DFT results

Calculations on the Nb-Fe-Rh-Zn compound NbFeRhZn (F-43m) with DFT (r2SCAN) yield a formation energy of -0.24 eV/atom.
Calculations on the V-Pd-Ir-Pt compound VPdIr2Pt2 (Cm) (periodic 2/2 multilayer) with MACE-MPA-0 (machine-learned potential) yield a formation energy of -0.22 eV/atom.
With DFT (r2SCAN), we obtain for the Mg-Pt-Au-Ga compound Mg3PtAu2Ga3 (P-62m) a formation energy of -0.57 eV/atom.
Calculations on Li3S3SbTe (R3m) with DFT (r2SCAN) yield a formation energy of -0.84 eV/atom.
With rMS-RPBEl, we obtain for the Ti-Ag-Al compound TiAgAl6 (P4/mmm) a formation energy of -0.15 eV/atom.
With hybrid DFT (HSE06), we obtain for tantalum zinc nitride (Ta3ZnN) (Cmcm) (remark: doubtful: it includes the strain energy of another functional's geometry) a formation energy of -0.60 eV/atom.
Calculations on Li2Se4SiSr (I-42m) with DFT (r2SCAN) yield a formation energy of -1.39 eV/atom.
With DFT (r2SCAN), we obtain for C4NZr5 (Immm) a formation energy of -1.23 eV/atom.
Calculations on Pt2Cu9Au (P4/mmm) with DFT (r2SCAN) yield a formation energy of -0.13 eV/atom.
With r²SCAN+rVV10, we obtain for C8H10O3 (P2_1) a formation energy of -0.30 eV/atom.
With PET-OMat-S (machine-learned potential), we obtain for C5Nb2Si2Zr (P3m1) a formation energy of 0.08 eV/atom.
With DFT (PBEsol), we obtain for Al3AsSb2 (P3m1) a formation energy of -0.20 eV/atom.
Calculations on SnP2O7 (P63/m) with hybrid DFT (HSE06) yield a formation energy of -2.15 eV/atom.
Calculations on the Lu-Pd-In compound LuPdIn (P-62m) with DFT (r2SCAN) yield a formation energy of -0.86 eV/atom.
With DFT (LDA), we obtain for scandium titanium tantalum oxide (ScTi2TaO8) (I-4m2) (remark: doubtful: it includes the strain energy of another functional's geometry) a formation energy of -3.35 eV/atom.
Calculations on copper aluminum tungsten oxide (CuAlW2O8) (P-3m1) with rSCAN (remark: doubtful: it includes the strain energy of another functional's geometry) yield a formation energy of -2.20 eV/atom.
Calculations on Cu3AsSe4 (I-42m) with DFT (r2SCAN) yield a formation energy of -0.19 eV/atom. When it is measured, the formation enthalpy is -150 kJ/mol, or -0.19 eV per atom (at 298 K, by electromotive force measurements).
With DFT (r2SCAN), we obtain for the Ca-Au-Zn-In compound CaAu2Zn2In (P-3m1) a formation energy of -0.47 eV/atom.
Calculations on barium molybdenum oxide (Ba3MoO6) (C2/m) with DFT (LDA) (remark: doubtful: it includes the strain energy of another functional's geometry) yield a formation energy of -2.87 eV/atom.
With r²SCAN+rVV10, we obtain for FMoTe3Ti (P3m1) a formation energy of -1.00 eV/atom.
With DFT (r2SCAN), we obtain for the Sc-Pd-Sn compound Sc5Pd4Sn (P4/mmm) a formation energy of -0.84 eV/atom.
Calculations on terbium manganese antimonide (TbMnSb2) (P4/nmm) with DFT (r2SCAN) (remark: doubtful: the cell isn't fully relaxed) yield a formation energy of -0.77 eV/atom.
Calculations on Ca3In3O14Sn2V (P321) with DFT (PBEsol) yield a formation energy of -2.06 eV/atom.
Calculations on gold bismuth selenide (Au3BiSe4) (I-42m) with hybrid DFT (HSE06) yield a formation energy of 0.03 eV/atom.